Calculated properties

Q: What does r2SCAN+rVV10 give for Li₃GdH₆ in R-3?
A: The computed band gap is 1.71 eV.

Q: What does HSE06 give for Zn₇Se₅Br₄ in I-4m2?
A: The computed band gap is 2.85 eV.

Experimentally, BaNb2O6 (C2221) has a band gap of 3.84 eV (powder, diffuse reflectance).
Q: What does HSE06 give for barium metaniobate in Pmma?
A: The computed band gap is 3.27 eV.

Task: estimate the HSE06 result for lutetium oxybromide in Pnma.
Answer: computed band gap 5.54 eV

Task: estimate the evGW0 result for SiNH in Iba2.
Answer: computed band gap 7.93 eV

Q: What does HSE06 give for KCuBeSiSe₄ in Ama2?
A: The computed band gap is 2.24 eV.

Task: estimate the r2SCAN result for NaAlS₂ in P4₁2₁2.
Answer: computed band gap 4.11 eV

Q: What does PBE give for CuCr2Te4 in Fd-3m?
A: The computed band gap is 0.00 eV.

Task: estimate the r2SCAN result for IrCoSi₄ in P4/mmm.
Answer: computed band gap 0.00 eV

Task: estimate the HSE06 result for SrZrN₂ in R-3m.
Answer: computed band gap 1.16 eV

Task: estimate the r2SCAN result for ScNbGe in P-62m.
Answer: computed band gap 0.00 eV

Q: What does HSE06 give for Ba₂LaInO₅ in Ima2?
A: The computed band gap is 2.74 eV.